monoclinic K₃CeNp₂S₆ (C2/m) by r2SCAN+rVV10 => E_above_hull 0.0 meV per atom, cohesive energy 4.96 eV atom⁻¹, mass per unit volume 4.68 g/cm3, E_form (SOC) -1.981 eV atom⁻¹
monoclinic C₃H₅AuClN (P2₁/m) by HSE06+BSE => lowest direct exciton binding energy 1.756 eV, E_X (lowest bright state) 3.268 eV, real part of the complex refractive index at 589 nm with excitonic effects 1.886
monoclinic La₂Ti₂O₇ by vdW-DF2 => a-axis length 7.893 Å, b 5.740 Å, c 13.460 Å, unit-cell angle β 98.48 deg; vs experiment: a = 7.81, b = 5.55, c = 13.02 Å (X-ray diffraction, on the paper's own axes)
cubic Sr₆TiO₈ (Fm3̄m), Li atom occupying a Sr lattice site, growth conditions most conducive to defect formation by r2SCAN with HSE06 band edges => defect formation enthalpy with the Fermi energy at midgap 0.02 eV
SrAg2RuF8 (P2/m) by r2SCAN => heat of formation -2.27 eV atom⁻¹
monoclinic Gd₂MnCrO₆ (P2₁/c) by r2SCAN+U => average Bader volume of Gd 13.8 Å3, average Bader volume of Cr 7.5 Å3, average Bader volume of Mn 7.6 Å3, average Bader volume of O 11.9 Å3
orthorhombic ZrAgAl (Cmcm) by LDA => D(E) averaged from about 0.2 eV below to about 0.2 eV above E_F 0.471 states/eV per atom
tetragonal Ba₃Nb₂O₇ (I4/mmm) by r2SCAN => average linear coefficient of thermal expansion (CTE) at 100 K 4.7 ppm/K, average linear coefficient of thermal expansion (CTE) at 200 K 7.4 ppm/K, average linear coefficient of thermal expansion (CTE) at room temperature 8.7 ppm/K, average linear coefficient of thermal expansion (CTE) at 400 K 9.4 ppm/K, average linear coefficient of thermal expansion (CTE) at 500 K 9.7 ppm/K, average linear coefficient of thermal expansion (CTE) at 700 K 10.1 ppm/K
Pd5PtCu2 (Pbam) by r2SCAN => plasma energy ħω_p 5.51 eV, root-mean-square Fermi velocity 3.96 ×10⁵ m/s, figure of merit ρ_0λ 7.74 ×10⁻¹⁶ Ω m², ω_p,min 5.33 eV, maximum plasma frequency 5.63 eV, figure of merit ρλ along the optimal transport axis 7.51 ×10⁻¹⁶ Ω m²
rhombohedral Li₃Hg₃Sn (R3m) by r2SCAN+rVV10 => shear modulus 14 GPa, elastic modulus 37 GPa
trigonal LaCrTeO₆ (P3̄1c) by HSE06 => highest Cr on-site moment magnitude within atom-centered spheres 2.46 Bohr magnetons
tetragonal CaScPt₂Ga (I4̄m2) by r2SCAN => imaginary part of the interband dielectric function at 3 eV 9.9, imaginary part of the interband dielectric function at 5 eV 7.4
Li2HgSiO4 (Pmn21) by HSE06 => V/N 11.2 A^3/atom
triclinic ScIn₂F₆ (P1̄) by r2SCAN => unsigned quadrupole coupling constant (QCC) of In 259 MHz, highest zero-field quadrupole resonance frequency of the In nuclei 42.2 MHz
orthorhombic TmAgSe₂ (P2₁2₁2₁), native Ag interstitial by DD-RSH-CAM (remark: 4f levels left out) => E(+/0) - E_VBM 2.25 eV, donor ionization energy (+/0) 0.04 eV
monoclinic Ni₆AuZn₅ (P2/m), (001) face, slab thickness = 18.7 Å by HSE06 (remark: doubtful: it includes the strain energy of another functional's geometry) => E_surf 1.63 J/m²